Computed values

| crystal | space group | system | theory | remark | result | expt. |
|---|---|---|---|---|---|---|
| Al2 In4 N1 Sb5 | Pm | - | MACE-MPA-0 (machine-learned potential) | without LO-TO splitting | ω_max(Γ) 430 cm-1 | - |
| Y2AlSe | Cmcm | - | r2SCAN | - | density of states at the Fermi energy 0.42 per eV per atom | - |
| glassy In-Hf-Ga-O (cation ratio In:Hf:Ga = 50:30:20) | - | - | r2SCAN+rVV10 | a learned potential made the glass | harmonic vibrational heat capacity per unit mass at 100 K 0.151 J/(g K); harmonic vibrational heat capacity per unit mass at 150 K 0.219 J/(g K); harmonic vibrational heat capacity per unit mass at 200 K 0.271 J/(g K); harmonic vibrational heat capacity per unit mass at 250 K 0.310 J/(g K); harmonic vibrational heat capacity per unit mass at 300 K 0.338 J/(g K); harmonic vibrational heat capacity per unit mass at 400 K 0.374 J/(g K) | - |
| Rb₄H₄Te₂O₁₀·10H₂O | P-1 | - | r2SCAN shifted to the HSE06 gap | - | refractive index at 589 nm for light polarized at 39° to b 1.55; principal index of refraction at λ = 589 nm with vibration direction 48° from c 1.57; principal index of refraction at λ = 589 nm with vibration direction 42° from c 1.58 | - |
| Ca2NiRh4Sb3 | P-4m2 | - | r2SCAN | metallic, and in good metals electrons carry most of the heat | Pugh's ratio B/G 3.71; longitudinal speed of sound 4.53 km s⁻¹; transverse sound velocity 2.02 km s⁻¹; Debye-averaged speed of sound 2.28 km s⁻¹; θD 251 K; minimum phonon thermal conductivity 0.65 W/(m K) | - |
| lutetium disilicate | P2₁/c | - | HSE06 | - | calculated direct band gap 6.672 eV | Lu2Si2O7 (C2/m): optical gap = 7.15 eV (10 K, exciton peak in synchrotron VUV luminescence excitation) |
| Mg1 Se2 Zn1 | P-4m2 | - | r2SCAN | signs depend on the cell's orientation | SHG coefficient d31 -9.14 pm/V | - |
| Mn1 S5 Sr2 Zr1 | Cmc2₁ | at 600 K | r2SCAN | - | median phonon MFP for thermal transport 4.5 nm; median group velocity of heat-carrying phonons 2.0 km s⁻¹; τ_median of heat-conducting phonons 2.5 ps | - |